DFT results

According to PET-OMat-S (machine-learned potential), Ga3Al3P4As2 in Pmm2 has a ΔHf of -0.5 eV atom⁻¹.

According to TPSS, 3C-SiC in F-43m (-3% uniaxial strain along [001], other dimensions held) has a computed direct band gap of 4.613 eV. When unstrained SiC (cubic, F-43m) is measured, the smallest direct gap is 6.0 eV (300 K).

At the r2SCAN0 level, Ge₅Si₃ in Cm shows a computed max. energy gap near EF of 1.515 eV and a computed electronic gap between occupied and empty levels of 1.515 eV.

At the GGA-PBE level, La₂HfN₃F in P4/nmm shows an atomic volume of 16 Å^3/atom.

At the PBEsol+DMFT at 600 K with U = 7 eV level, Na2FeRuO4 in P2/m (u: 7.0, double counting: following, kelvin: 600) shows a magnetic-ion share of the DMFT DOS at the gap edge where that share is smaller (0 if gapless or if a wide band sets the gap) of 73 %.

At the GGA-PBE level, ZrSi in Pnma shows a calculated density of 5.59 g cm⁻³, an energy above the convex hull of competing phases of -89 meV atom⁻¹, an energy of cohesion of 6.32 eV atom⁻¹ and a density of states at the Fermi level of 0.30 per eV per atom. When ZrSi (phase not stated) is measured, the density is 5.56 g/cm³ (X-ray).

According to r²SCAN, ScBrO₂ in R3̄m has a ΔHf of -2.2 eV atom⁻¹.

According to r2SCAN+rVV10, K₂SrPb in P6₃/mmc has a bulk modulus B0 of 14 GPa.

At the r²SCAN level, SnPb₃Se₄ in Pm3̄m shows a ΔHf of -0.6 eV atom⁻¹.

According to GGA-PBE, GeSi₅ in P3m1 has a harmonic mean of the directional hole effective masses of 0.192 m_0.

At the GGA-PBE level, Heusler LiPd₂Ge shows a computed band-gap energy of 0.0 eV. As measured, it has a band gap of 0 eV (a metal, no gap).

According to HSE06, CsHo₃Te₅ in Pnma (remark: 4f levels left out) has a computed smallest direct gap of 1.36 eV.

At the an optimally tuned hybrid with spin-orbit coupling level, Na₂ZnGeSe₄ in I4̄ shows a computed band-gap energy of 3.3 eV.

At the r²SCAN level, Zr₃Pt₄ in R3̄ shows a ΔHf of -1.2 eV atom⁻¹.

According to HSE06, TlGeI₂Cl in Pm has a computed band-gap energy of 2.5 eV.

At the isotropic Eliashberg theory in PBEsol level, YIrBi in F4̄3m shows a superconducting transition temperature from isotropic Eliashberg theory of 1.0 K.

According to GGA-PBEsol, AlBAs2 in R3m (-0.75% biaxial strain in the (0001) plane) has an elastic modulus C33 of 234.4 GPa, an elastic modulus C44 of 51.06 GPa, a strain-induced change in total energy of 1.281 meV atom⁻¹, an average of the two in-plane principal stresses (tension taken as positive) of -1.486 GPa, a Hill-averaged Poisson ratio of 0.235 and an isotropic aggregate VP of 6.372 km s⁻¹.

According to PET-OMAD-S (machine-learned potential), ZnIn2Se4 in I-4 has an atomic volume of 26 Å^3/atom. As measured, it has a volume of 26.60 Å³/atom (diffraction).

At the GGA-PBE level, BaAlGeH in P3m1 shows a magnetic moment of 0.0 μB per atom.

According to r2SCAN+rVV10, UMnSbN in P4/nmm has a largest local moment of 3.81 μB, a magnetic polarization J of 0.00 T, an absolute spin polarisation at the Fermi level of 0.0 % and an energy advantage of parallel spin alignment over the best alternative arrangement of -56 meV per magnetic atom.

According to LAK, half-Heusler ZrNiSn in F4̄3m has a computed band-gap energy of 0.7 eV. In the lab, it shows a band gap of 0.46 eV (activation of high-temperature resistivity).

At the r²SCAN level, TaNb₂N₃ in P6̄m2 (remark: doubtful) shows a density of electronic states g(E) within roughly 0.2 eV on either side of the Fermi level of 0.059 states/eV per atom.

At the r²SCAN level, RuO2 in P42/mnm (+0.75% uniaxial strain along [110]) shows an atomic volume of 10 Å^3/atom. Experiment gives unstrained RuO2 (P42/mnm) a volume of 10.45 Å³/atom (diffraction).

At the r²SCAN level, TmPtIn in P6̄2m shows a calculated density of 12.65 g cm⁻³, an energy above the convex hull of competing phases of -71 meV atom⁻¹ and a density of states at the Fermi level of 0.72 per eV per atom.

According to GGA-PBEsol, TiB in Pnma has an electrical resistivity due to phonon scattering at 300 K along the least resistive direction of 9.28 μΩ-cm, a maximum-to-minimum directional resistivity ratio of 2.53, a phonon contribution to the electrical resistivity at 77 K (Ziman formula) of 0.70 μΩ-cm, a phonon-limited TCR at 300 K of 0.47 % per K, a Drude scattering time τ at 300 K of 16.9 fs and a PBEsol plasma energy of 4.37 eV.

At the GGA-PBEsol level, BaCu2S2 in I4/mmm (+3% biaxial strain in the (001) plane) shows an atomic volume of 19 Å^3/atom. Experiment gives unstrained BaCu2S2 (Pnma) a volume of 19.51 Å³/atom (diffraction).

At the r2SCAN+rVV10 level, antiperovskite Sr₃SbN shows a ΔHf of -1.2 eV atom⁻¹.

At the r²SCAN level, Hf₃NiCu₂Al₃ in P6̄2m shows a bulk modulus B0 of 147 GPa.

According to r2SCAN+rVV10, LuYAg₂Se₄ in R3̄m has a calculated density of 7.08 g cm⁻³, an energy above the convex hull of competing phases of 34 meV atom⁻¹ and an energy of cohesion of 4.62 eV atom⁻¹.

According to r2SCAN+U, KLaBiFeO₆ in C2/c has a largest local moment of 3.93 μB, a magnetic polarization J of 0.00 T and an energy advantage of parallel spin alignment over the best alternative arrangement of -90 meV per magnetic atom.

At the r²SCAN level, K₃Li₅S₄ in P4̄3m (remark: doubtful: it includes the strain energy of another functional's geometry) shows an enthalpy of mixing ΔH_mix from the Fm3̄m end members Li₂S and K₂S of 235.9 meV atom⁻¹.

At the r2SCAN+rVV10 level, NdIr₂PtB₂ in Cmmm shows a transport spin polarization (negative if minority spins dominate) of 0.0 %, a √⟨v_F²⟩ of 6.96 10⁵ m/s, a lowest plasma frequency ωp along any direction of 3.32 eV, a ρ0λ of 14.2 10⁻¹⁶ Ω m², a resistivity–mean free path product along the most favorable axis of 7.7 10⁻¹⁶ Ω m² and a resistivity × electron MFP, worst axis of 29.6 10⁻¹⁶ Ω m².